DFT results

At the r2SCAN+rVV10 level, SrAl2F8 (Cmmm) shows a calculated E_gap of 7.85 eV.

According to r2SCAN+D3(BJ), SnZrS₂Se₂ (C2/m, #12) (remark: doubtful: the gap is so narrow that the bands may be crossed or inverted) has a calculated E_gap of 0.10 eV.

At the HSE12 level, NaLiBe₂P₂ (P3̄m1, #164) (cell parameters taken from NaLiBe₂As₂) shows a calculated E_gap of 2.65 eV.

At the r²SCAN level, Au₆Cu₂Zn (Fmmm, #69) shows a calculated E_gap of 0.00 eV.

According to r2SCAN+SOC, the (010) surface of Au₄InSn₂ (Pbam, #55) (10.4 Å thin film) has a calculated E_gap of 0.00 eV.

According to HSE, MoTe₇S₄O₂₇F (P1, #1) has a calculated E_gap of 2.97 eV.

At the HSE level, LiScTe₂ (P3̄m1, #164) shows a calculated E_gap of 1.25 eV.

According to DSH, Sr2TaNbO7 (Cm) has a calculated E_gap of 7.82 eV.

At the r2SCAN+rVV10 level, Y₂Ag₂InSn (P3m1, #156) shows a calculated E_gap of 0.00 eV.

According to r2SCAN+rVV10, K3GdBr3Cl3 (P21) has a calculated E_gap of 3.85 eV.

At the HSE level, PtBrCl3 (Cc) shows a calculated E_gap of 2.17 eV.

According to HSE, Cs2PtCl4 (P4/mmm) has a calculated E_gap of 3.61 eV.

According to r²SCAN, Ruddlesden-Popper Sr₂TiO₄ (I4/mmm, #139) ((110) in-plane biaxial strain of +1%) has a calculated E_gap of 2.42 eV. Experimentally, unstrained Sr2TiO4 (Ruddlesden-Popper n=1 layered perovskite, tetragonal, I4/mmm) has a band gap of 3.33 eV (powder, UV-Vis diffuse reflectance).

According to HSE, LiPbVO₅ (C2/c, #15) has a calculated E_gap of 2.89 eV.

According to HSE, CsLiTiCl₆ (P312, #149) has a calculated E_gap of 3.67 eV.

At the HSE level, K₃CdBr₅ (I4/mcm, #140) shows a calculated E_gap of 3.96 eV.

According to N12, Tl₂HSBr (P2₁/m, #11) has a calculated E_gap of 1.86 eV.

At the HSE level, Pu₂F₅ (Ibam, #72) shows a calculated E_gap of 0.00 eV.

According to r²SCAN, Sc₂ZnSnN₄ (Pm, #6) has a calculated E_gap of 1.19 eV.

At the r2SCANh level, Ba₃GeCl₂ (Immm, #71) shows a calculated E_gap of 0.29 eV.

According to HSE, ScInS₂ (R3̄m, #166) has a calculated E_gap of 0.83 eV.

According to r2SCAN+rVV10, NpSbTe (P4/nmm, #129) has a calculated E_gap of 0.00 eV.

According to HSE, In₃AlP₃As (R3m, #160) has a calculated E_gap of 1.70 eV.

According to HSE, CuGaCOCl₄ (P1̄, #2) has a calculated E_gap of 5.11 eV.

At the HSE level, Rb₃ScSb₂Te₆ (C2/m, #12) shows a calculated E_gap of 1.71 eV.

At the HSE level, Ti₂VS₄ (C2/m, #12) shows a calculated E_gap of 0.55 eV.

At the HSE level, CeHfTi₂O₈ (I4̄, #82) shows a calculated E_gap of 3.51 eV.

At the GGA-PBEsol level, Ca₂Mg₄Se₃S₃ (P2/c, #13) (2/2 superlattice) shows a calculated E_gap of 2.30 eV.

According to HSE03, In2B2Al3As7 (R3m) has a calculated E_gap of 0.00 eV.

According to HSE, Ag5OF5 (C2/m) has a calculated E_gap of 0.75 eV.

At the HSE level, Nb2W2CN3 (Pmm2) shows a calculated E_gap of 0.00 eV.

According to MN12-SX, Ga4TeSeS2 (P3m1) (3 + 3 superlattice) has a calculated E_gap of 1.01 eV.